With HSE06, we obtain for Tm on Cd's site in CuCdGaS3 (Cm) (remark: 4f levels left out) a (+1/0) CTL above the VBM of 1.39 eV and a (+1/0) CTL below the CBM of 0.02 eV.
Calculations on monoclinic yttrium iron silicide (YFe11Si) (C2/m, No. 12) with r2SCAN yield a single-crystal elastic constant C44 of 77.3 GPa, a single-crystal elastic constant C55 of 78.3 GPa, a single-crystal elastic constant C66 of 75.7 GPa, a single-crystal elastic constant C15 of 5.6 GPa, a single-crystal elastic constant C25 of 4.7 GPa and a single-crystal elastic constant C35 of -4.7 GPa.
Calculations on holes in triclinic MgGe2O5 (P-1, No. 2) with HSE06+SOC yield a Seebeck coefficient at 900 K and a carrier concentration of 1e+18 cm⁻³ of 822 μV K⁻¹, a Seebeck coefficient at 900 K and a carrier concentration of 1e+19 cm⁻³ of 623 μV K⁻¹, a Seebeck coefficient at 900 K and a carrier concentration of 1e+20 cm⁻³ of 425 μV K⁻¹ and a Seebeck coefficient at 900 K and a carrier concentration of 1e+21 cm⁻³ of 230 μV K⁻¹.
With r2SCAN+rVV10, we obtain for orthorhombic lead hafnium sulfide (PbHfS3) (Pnma, No. 62) (temp. 300 K) a κ_L,a of 0.78 W/m·K, a lattice thermal conductivity κ_l in the b direction of 3.1 W/m·K and a κ_lat (c axis) of 0.68 W/m·K.
With r2SCAN, we obtain for orthorhombic tantalum cobalt boride (Ta3Co4B7) (Cmcm, No. 63) a N_5d(E_F) of Ta in states/(eV·Ta atom) of 0.38, a N_3d(E_F) of Co in states/(eV·Co atom) of 0.75 and a N_2p(E_F) of B in states/(eV·B atom) of 0.092.
With r2SCAN, we obtain for monoclinic silver manganese sulfide (Ag2Mn3S6) (C2/m, No. 12) a plasma frequency ω_p of 1.73 eV, a square root of the mean-square Fermi velocity of 3.81 ×10⁵ m/s, a ρλ of 69.9 ×10⁻¹⁶ Ω m², a ħω_p,min of 1.37 eV, a maximum plasma frequency of 2.15 eV and a product of bulk resistivity and mean free path (ρ_0λ) along the optimal axis of 49.7 ×10⁻¹⁶ Ω m².
With r2SCAN, we obtain for trigonal RbCdS2O8 (P-3, No. 147) a magnetic moment per atom of 0.08 μB per atom.
With r2SCAN, we obtain for hexagonal intermetallic YbCuBi (P63/mmc, No. 194) a volume per atom of 23.8 Å³/atom.
Calculations on SrPtO3 (Cmcm) with r2SCAN yield an effective mass of holes in the c direction of 0.98 m₀, a hole mass along the a-axis of 5.8 m₀ and a hole effective mass along the b axis of 16 m₀.
Calculations on Sc2Ru3In (Cmmm) with PBEsol yield a minimum optical phonon frequency ω_min at the Γ point (imaginary modes negative) of 85.61 cm⁻¹, a λ of 0.411 and an electronic mean free path at T = 300 K of 5.685 nm.
Calculations on tetragonal CdAg2SiS4 (I-42m, No. 121) with r2SCAN yield a bulk modulus B_0 of 64 GPa.
Calculations on monoclinic Zr3O3N2 (Cm, No. 8) with r2SCAN (remark: without LO-TO splitting) yield a maximum zone-center phonon frequency (no LO-TO splitting) of 794 cm⁻¹.
Calculations on L12 Pt3Fe (temp. 600 K) with r2SCAN yield a wavenumber below which vibrational modes carry 50% of the heat current of 64 cm⁻¹ and a wavenumber below which vibrational modes carry 90% of the heat current of 139 cm⁻¹.
With r2SCAN, we obtain for orthorhombic intermetallic Lu2NiSn6 (Cmmm, No. 65) an abs. cross section per particle volume (small sphere in water, 400–700 nm) of 13 μm²/μm³ and an abs. cross section per particle volume (small sphere in water, 700–1350 nm) of 4.0 μm²/μm³.
With r2SCAN, we obtain for monoclinic manganese vanadium selenide (MnV2Se4) (C2/m, No. 12) a single-crystal elastic constant C44 of 48.7 GPa, a single-crystal elastic constant C55 of 39.3 GPa, a single-crystal elastic constant C66 of 26.4 GPa, a single-crystal elastic constant C15 of -8.8 GPa, a single-crystal elastic constant C25 of 1.6 GPa and a single-crystal elastic constant C35 of -6.2 GPa.
With r2SCAN+rVV10 with HSE06 band edges, we obtain for the cubic K2SiF6(111)/rhombohedral Sb2TeSe2(0001) interface a valence band offset (K2SiF6 relative to Sb2TeSe2) of -4.67 eV and a conduction band offset (K2SiF6 relative to Sb2TeSe2) of 5.02 eV.
Calculations on monoclinic calcium zinc plutonium oxide (Ca2ZnPuO6) (P21/c, No. 14) with r2SCAN+U yield a shortest Pu–O distance of 2.03 Å, a shortest Zn–O distance of 2.07 Å and a shortest Ca–O distance of 2.34 Å.
With HSE06+SOC, we obtain for holes in LiLa2SbO6 (P21/c) a maximum power factor divided by relaxation time at 300 K of 17 ×10¹⁰ W/(m K² s), a maximum power factor divided by relaxation time at 600 K of 21 ×10¹⁰ W/(m K² s) and a maximum power factor divided by relaxation time at 900 K of 20 ×10¹⁰ W/(m K² s).
Calculations on monoclinic intermetallic Ag5Au6Zn (C2/m, No. 12) with r2SCAN yield a volume per atom of 17.1 Å³/atom.
With r2SCAN+rVV10 with HSE06 band edges, we obtain for the half-Heusler TmNiSb(110)/hexagonal K3Bi(10-10) interface (remark: 4f levels left out) a conduction band offset (TmNiSb relative to K3Bi) of 0.81 eV.
With r2SCAN+rVV10, we obtain for monoclinic PbIBr2 (C2/m, No. 12) a lead electric field gradient (V_zz) of -2.13 ×10²¹ V/m², a η_Q(Pb) of 0.95, an iodine electric field gradient (V_zz) of 129 ×10²¹ V/m², a η_Q(I) of 0.16, a magnitude of e²qQ/h at the I site of 2154 MHz and a highest ν_NQR(I) of 643 MHz.
Calculations on tetragonal intermetallic Hf3Fe2Zn (P4/mmm, No. 123) with r2SCAN yield a plasma frequency ω_p of 3.29 eV, a square root of the mean-square Fermi velocity of 3.74 ×10⁵ m/s, a ρλ of 18.0 ×10⁻¹⁶ Ω m², a ħω_p,min of 1.49 eV, a maximum plasma frequency of 3.89 eV and a product of bulk resistivity and mean free path (ρ_0λ) along the optimal axis of 13.1 ×10⁻¹⁶ Ω m².
With r2SCAN, we obtain for monoclinic V2LiO6H (C2/c, No. 15) an energy above hull (E_hull) of 41 meV atom⁻¹, a cohesive energy of 5.28 eV atom⁻¹ and a D_calc of 2.82 g/cm³.
Calculations on monoclinic intermetallic LaIrZn11 (C2/m, No. 12) with r2SCAN yield an interband ε_2 at 0.5 eV of 108, an interband ε_2 at 0.75 eV of 70, an interband ε_2 at 1 eV of 49, an interband ε_2 at 1.25 eV of 39, an interband ε_2 at 1.5 eV of 32 and an interband ε_2 at 2 eV of 20.
Calculations on tetragonal intermetallic Ca2Au4ZnAl3 (P-4m2, No. 115) with r2SCAN yield an electronic density of states N(E_F) with SO coupling of 0.47 per eV per atom.
With r2SCAN, we obtain for tetragonal barium gold zinc germanide (BaAuZn2Ge) (I4mm, No. 107) an a-axis resistivity at 300 K of 26 μΩ cm and a resistivity parallel to c at 300 K of 20 μΩ cm.
With r2SCAN+rVV10, we obtain for rhombohedral AlCdSbTe (R3m, No. 160) a maximum phonon frequency of 322 cm⁻¹, a frequency of the uppermost LO branch as q → 0 of 321 cm⁻¹, an average phonon frequency ⟨ω⟩ of 149 cm⁻¹, a θ_D (from mean phonon frequency) of 286 K, a largest phonon band gap of 100 cm⁻¹ and a zero-point energy of 27.7 meV atom⁻¹.
With r2SCAN, we obtain for a random alloy of Ru0.5Fe0.5Si (Pm-3m, No. 221) a volume per atom of 11.4 Å³/atom.
With r2SCAN+U, we obtain for cubic copper rhenium oxide (Cu3Re4O12) (Im-3, No. 204) a D_calc of 9.14 g/cm³, a decomposition energy (negative if stable) of 145 meV atom⁻¹ and a Fermi-level density of states of 0.24 per eV per atom.
Calculations on mullite-type Mn2BiO5 with r2SCAN+U yield a volume per atom of 11.7 Å³/atom. Experiment gives it a volume of 11.59 Å³/atom (diffraction).
With HSE06, we obtain for B6As5Sb (Cm) a lattice parameter along the a axis of 17.82 Å, a unit-cell edge length b of 3.428 Å, a unit cell dimension c of 5.945 Å, a D_calc of 5.443 g/cm³, a mean nearest-neighbor separation of 2.072 Å and a β angle of the conventional unit cell of 109.4 °.
With SOGGA, we obtain for tetragonal vanadium tantalum niobium carbide (VTaNbC3) (P4mm, No. 99) a volume per atom of 10.3 Å³/atom.